Calculated properties

Pd₃Ag₆Au₂ [P1̄] by r2SCAN -> states at the Fermi level per eV per atom of its element (Pd 4d) 0.27, states at the Fermi level per eV per atom of its element (Ag 4d) 0.041, states at the Fermi level per eV per atom of its element (Au 5d) 0.073
SrTiO₃ [Amm2] by SevenNet-l3i5 (machine-learned potential) -> volume 12.4 Å³/atom; vs experimental value: SrTiO3 (Pm-3m): volume 11.91 Å³/atom (diffraction)